When RbKCaCl4 [I4mm] is calculated with HSE06, the calculated least direct gap is 6.34 eV and the calculated band gap with spin-orbit coupling is 6.21 eV. When Hf1 S1 Se2 [P21/m, no. 11] is calculated with HSE06, the calculated least direct gap is 1.47 eV and the calculated band gap with spin-orbit coupling is 1.20 eV. When Ag2InBSe4 [I-4] is calculated with r2SCAN, the calculated least direct gap is 1.09 eV. When Co1 O1 Se1 Sr1 [P63mc, no. 186] is calculated with HSE06, the calculated least direct gap is 3.22 eV. When Ca1 Pb1 Sr1 [Pnma, no. 62] is calculated with HSE06, the calculated least direct gap is 0.64 eV, the calculated band gap with spin-orbit coupling is 0.43 eV and the calculated least direct gap with spin-orbit coupling is 0.43 eV. We ran HSE06 on Al1 Te1 [R3m, no. 160] and found that its calculated least direct gap is 2.43 eV and its calculated band gap with spin-orbit coupling is 1.39 eV. We ran HSE06 on N4 Sr1 Ta2 [P21, no. 4] and found that its calculated least direct gap is 3.87 eV, its density is 6.83 g/cm³ and its energy above competing phases is -12 meV/atom. We ran HSE06 on Al2 As3 K3 O12 [Pna21, no. 33] and found that its calculated least direct gap is 5.37 eV and its calculated band gap with spin-orbit coupling is 5.37 eV. When RbKNaBi [P63mc] is calculated with r2SCAN+rVV10, the calculated least direct gap is 0.32 eV and the calculated band gap with spin-orbit coupling is 0.00 eV. We ran r2SCAN on Np1 O6 Sr2 Zr1 [C2/m, no. 12] and found that its calculated least direct gap is 1.78 eV. When rutile-type ZrO2 is calculated with HSE06, the calculated least direct gap is 5.28 eV and the density is 5.35 g/cm³. Experiment gives ZrO2 (baddeleyite, P21/c) a density of 5.89 g/cm³ (specific gravity). Experiment gives ZrO2 (monoclinic, P21/c) a smallest direct gap of 5.3 eV (electron energy loss spectroscopy). We ran HSE06 on Zn2Sn3O8 [P63mc] and found that its calculated least direct gap is 3.31 eV, its calculated band gap with spin-orbit coupling is 3.24 eV and its calculated least direct gap with spin-orbit coupling is 3.31 eV.